First-principles data

| Compound | Space group | Case | Method | Remark | Result | lab value |
|---|---|---|---|---|---|---|
| MoSeS | P-3m1 | (0001) surface, ending in S over Mo, from the bulk band edges | hybrid DFT (HSE06) | - | conduction band minimum below the vacuum level 4.5 eV | - |
| γ-SeO2 | - | - | r²SCAN+rVV10 | - | volume per atom 14 Å³ per atom | SeO2 (P42/mbc): volume = 14.58 Å³/atom (139 K, diffraction) |
| Al4CO4 | No. 36 | +2.25% uniaxial deformation along [001], cell otherwise fixed | DFT-PBEsol | - | lowest zone-center optical phonon frequency (negative if imaginary) 152.6 cm-1 | - |
| MnGa2Cl8 | No. 12 | - | r²SCAN+U+rVV10 | - | volume per atom 26 Å³ per atom | - |
| Sr3Co2TaO9 | No. 5 | - | r²SCAN+U | - | electron effective mass for density of states calculations 2.5 m_0; effective density of states in the conduction band at 300 K 1e+20 per cm³; energy difference from the first conduction band to the next with the same spin 0.73 eV; effective mass (holes) 1.0 m_0; hole DOS effective mass 1.8 m_0; effective density of states at the valence band edge at 300 K 6.1e+19 per cm³ | - |
| SrLaAuTe2S | Cmcm | - | r²SCAN+rVV10 shifted to the HSE06 gap | - | n(0) 2.93; ε_inf 8.56; real refractive index (589 nm) 3.45; optical birefringence (λ → ∞) 0.143; birefringence Δn at 589 nm 0.336; direct-transition absorption onset at α = 1 × 10⁴ cm⁻¹ 1.76 eV | - |
| Ca(AsF6)F | P-1 | - | DFT (r2SCAN) | - | calculated band gap Eg 5.9 eV | - |
| Rb4BiPu3O12 | No. 139 | - | DFT (r2SCAN) | - | electron effective mass for density of states calculations 1.1 m_0; effective density of states in the conduction band at 300 K 3e+19 per cm³; energy difference from the first conduction band to the next with the same spin 0.00 eV; separation between Ec↑ and Ec↓ 0.23 eV; effective mass (holes) 4.0 m_0; hole DOS effective mass 5.3 m_0 | - |
| CaZr2TeO8 | Cmmm | interstitial H | r²SCAN with HSE06 band edges | further charges may be stable | (1+/1-) transition level above the valence band 3.13 eV; (1+/1-) transition level below the conduction band 0.80 eV | - |
| Cs3Y2I9 | No. 167 | - | DFT (r2SCAN) | - | formation enthalpy -1.7 eV/atom | - |
| MoMn | No. 227 | (221) facet | DFT (r2SCAN) | - | surface energy σ 2.6 J/m² | - |
| Yb2TcH6 | No. 225 | - | DFT (r2SCAN) | - | density of states at the Fermi level 1.20 per eV per atom | - |
| Ta2O5 | No. 59 | - | DFT (LDA) | - | calculated smallest valence-to-conduction band gap at the same k-point 2.877 eV | Ta2O5 (Amm2): band gap = 4.0 eV (powder, diffuse reflectance) |
| CaN2 | I4/mmm | - | DFT (r2SCAN) | - | modulus of elasticity in shear 33 GPa; Young's modulus E 89 GPa | - |
| two-layer YGaI slab | - | - | r²SCAN+rVV10 | - | W_sep 0.237 J/m²; interlayer shear stiffness 9.8 GPa/nm; interlayer gap between outermost atomic planes 3.443 Å | - |
| C19H14F3N3 | No. 2 | - | r²SCAN+rVV10 | - | me* at 7° from a 4.3 m_0; electron effective mass along a direction 9° from the reciprocal axis c* 13 m_0; effective mass of electrons (11° from the normal to the a–c plane) 41 m_0 | - |
| ErFe2B2 | I4/mmm | - | DFT (r2SCAN) | - | 5d-projected electron count per Er site in the occupied bands 2.2; EF-referenced center of mass of the occupied Er 5d partial DOS -3.54 eV; 3d-projected electron count per Fe site in the occupied bands 6.7; EF-referenced center of mass of the occupied Fe 3d partial DOS -2.61 eV; 2p-projected electron count per B site in the occupied bands 2.6; EF-referenced center of mass of the occupied B 2p partial DOS -3.20 eV | - |
| amorphous SiC1.174 (2.572 g/cm3) | - | - | r²SCAN+rVV10 | a learned potential made the glass; the glass is under strong stress | minimum thermal conductivity κ_min at 300 K from the Cahill model 1.6 W/m-K; Cahill–Pohl κ_min(T → ∞) 2.4 W/m-K; longitudinal acoustic velocity 10.0 km s⁻¹; transverse elastic wave velocity 6.48 km s⁻¹ | - |
| Sb(SeO3)F | No. 11 | - | r²SCAN+rVV10 | - | electron effective mass along b 0.60 m_0; electron effective mass along a direction 5° from the reciprocal axis c* 0.77 m_0; me* at 5° from a 2.9 m_0 | - |
| Mg2ZnWN4 | No. 121 | positive charge carriers (holes) | HSE06 + spin-orbit coupling | - | largest ratio of power factor to scattering time at 300 K 28 ×10¹⁰ W/(m K² s); largest ratio of power factor to scattering time at 600 K 54 ×10¹⁰ W/(m K² s); largest ratio of power factor to scattering time at 900 K 66 ×10¹⁰ W/(m K² s) | - |
| Zr3ON | No. 148 | (0001) facet | DFT (r2SCAN) | - | F adsorption energy (r2SCAN) -2.932 eV | - |
| Ba5CuC2O2 | Pm | - | DFT (r2SCAN) | - | volume per atom 29 Å³ per atom | - |
| Ba2Cu2Zn3 | C2/m | - | DFT (r2SCAN) | - | stiffness matrix element C11 74.4 GPa; stiffness matrix element C12 34.6 GPa; stiffness matrix element C13 24.4 GPa; stiffness matrix element C22 77.5 GPa; stiffness matrix element C23 42.5 GPa; stiffness matrix element C33 67.5 GPa | - |
| zinc-blende CdTe | No. 216 | defect pair of indium replacing cadmium and hydrogen at an interstitial site | DFT (r2SCAN) | - | metastable (2+/1+) double donor level above the valence band 0.74 eV; metastable (1+/0) donor level above the valence band 0.17 eV | - |
| LiB13C2 | No. 74 | - | DFT (r2SCAN) | - | hole effective mass along [010] 0.82 m_0; effective mass of holes in the c direction 1.1 m_0; hole eff. mass (a direction) 1.4 m_0 | - |
| CuInHfS4 | No. 74 | conduction electrons | HSE06 + spin-orbit coupling | - | largest ratio of power factor to scattering time at 300 K 3.2 ×10¹⁰ W/(m K² s); largest ratio of power factor to scattering time at 600 K 10 ×10¹⁰ W/(m K² s); largest ratio of power factor to scattering time at 900 K 20 ×10¹⁰ W/(m K² s) | - |
| BiInSb2Te6 | - | freestanding sheet | DFT-PBEsol | - | calculated highest occupied to lowest unoccupied eigenvalue gap 0.194 eV | - |
| ZrI2 | No. 166 | - | r²SCAN+rVV10 | - | modulus of elasticity in shear 19 GPa; Young's modulus E 46 GPa | - |
| rhombohedral BiAlO3 | No. 161 | vacant bismuth site, under the most favorable growth conditions for the defect | r²SCAN with HSE06 band edges | - | charge-state +1 formation energy (EF at the VB maximum) 5.01 eV; charge-state -1 formation energy (EF at the VB maximum) 6.53 eV; charge-state -2 formation energy (EF at the VB maximum) 6.84 eV; charge-state -3 formation energy (EF at the VB maximum) 7.56 eV | - |
| KNa2AsO4 | No. 121 | - | DFT (r2SCAN) | - | a-axis length 5.728 Å; c 7.251 Å; ρ 3.126 g/cm3; mean nearest-neighbor separation 1.988 Å | - |
| NaSr3BiO6 | No. 167 | - | r²SCAN shifted to the HSE06 gap | - | direct-transition absorption onset at α = 1 × 10⁴ cm⁻¹ 3.87 eV; calculated offset of the absorption onset above the band gap 0.34 eV; direct-transition absorption onset at α = 10 × 10⁴ cm⁻¹ 4.27 eV; α_dir(589 nm) 0.00 per μm; ideal solar conversion efficiency of a 0.5 micron thick PV cell without phonon-assisted absorption 0.2 % | - |
| amorphous Si–Al–La–O–N (20.7 at.% Si, 13.8 at.% Al, 6.1 at.% La, 36.3 at.% O and 23.2 at.% N) | - | - | DFT (r2SCAN) | a learned potential made the glass | static dielectric constant 10.761 | - |